| compound | cell volume V [Å³], measured |
|---|---|
| H7C6NO2 (R-3, hexagonal axes, 288 atoms per cell, 90 K, diffraction) | 2826 |
| Mg2PN3 (Cmc21, 24 atoms per cell, diffraction) | 260.8 |
| YbCo2 (MgCu2 type (C15), Fd-3m, 24 atoms per cell) | 360.9 |
| PdHg (potarite, tetragonal, P4/mmm, Z = 1) | 33.8 |
| SiC (Cmc21, Z = 12, 292 K, diffraction) | 248.3 |
| Bi3TeI (trigonal layered, R3m, hexagonal axes, Z = 3, hexagonal setting, XRD) | 540.4 |
| Pr5Si3N9 (Cmce, Z = 8, 293 K, diffraction) | 1864 |
| Dy3Co11B4 (P6/mmm, 18 atoms per cell, diffraction) | 215.3 |
| La5Ge3 (P63/mcm, 16 atoms per cell) | 476.2 |
| KNiPO4 (Pna21, 28 atoms per cell, diffraction) | 395.3 |
| C (Fmmm, 8 atoms per cell, diffraction) | 69.96 |
| CuTi (θ-CuTi, P4/nmm, 4 atoms per cell) | 57.56 |